Simulation summary

Within HSE06 hybrid DFT, tetragonal AlMoW4 (space group P4/mmm) (remark: without LO-TO splitting) is found to have a highest optical phonon frequency at Γ of 353 1/cm.
Within r2SCAN meta-GGA, L12 Pt3Fe (remark: not the ground state) is found to have an enthalpy of formation of -0.29 eV per atom. Experimentally, it has a formation enthalpy of -82.78 kJ/mol (high-temperature direct synthesis calorimetry).
Within r²SCAN+U, tetragonal Co4Gd8Ba5O21 (space group I4/m) is found to have a Weiss constant θ of -25 K.
Within r2SCAN meta-GGA, orthorhombic Al4PdRhSc2 (space group Amm2) is found to have a hyperbolic window width of 0.00 eV and a mean interband ε″ (800–2500 nm) of 31.
Ce on Si's site in β-Si3N4 (space group P63/m) (in the growth that favours it most) was studied in r²SCAN with HSE06 band edges (remark: further charges may be stable), where its E_f(q = +1, EF = E_VBM) equals 3.77 eV, its E_f(q = 0, EF = E_VBM) equals 4.40 eV, its E_f(q = -1, EF = E_VBM) equals 7.75 eV, its E_f(q = -2, EF = E_VBM) equals 13.46 eV, its E_f(q = -3, EF = E_VBM) equals 19.48 eV and its E_f(q = -4, EF = E_VBM) equals 25.50 eV.
Within HSE06 with spin–orbit coupling, holes in LuCuO2 (space group P63/mmc) is found to have a (PF/τ)_max (300 K) of 34 ×10¹⁰ W/(m K² s), a (PF/τ)_max (600 K) of 61 ×10¹⁰ W/(m K² s) and a (PF/τ)_max (900 K) of 79 ×10¹⁰ W/(m K² s).
Within r²SCAN with HSE06 band edges, a CrRh/a-Al2O3 stack (remark: a learned potential made the glass; doubtful) is found to have a barrier height ΦBp of 3.94 eV.
Within r2SCAN meta-GGA, Pd4Au3Sb2 (space group C2/m) is found to have an unscreened intraband plasma energy of 5.75 eV, a minimum unscreened ħω_p over polarizations of 3.87 eV, a lowest plasmon energy ħω_pl of 12.10 eV, a −Re(ε)/Im(ε) at a wavelength of 633 nm of 0.37, a total solar absorptance of an opaque surface of 35 % and a visible light transmission (VLT) through a 10 nm film of 29 %.
Within DFT-LDA, triclinic C20H16Br2 (space group P-1) is found to have a calculated bandgap of 3.20 eV.
9R-RuBaO3 was studied in r2SCAN meta-GGA, where its largest local spin moment inside an integration sphere equals 0.98 μB.
Interstitial N in α-SrCN2 (space group Pnma) (in the growth that favours it most) was studied in r²SCAN with HSE06 band edges, where its midgap formation energy equals 4.23 eV.
A N-on-O substitution in orthorhombic TiCa2O4 (space group Pnma) (growth environment most conducive to this defect, lattice site 4c (0.05, 0.25, 0.72)) was studied in r²SCAN with HSE06 band edges (remark: further charges may be stable), where its midgap formation energy equals 2.30 eV.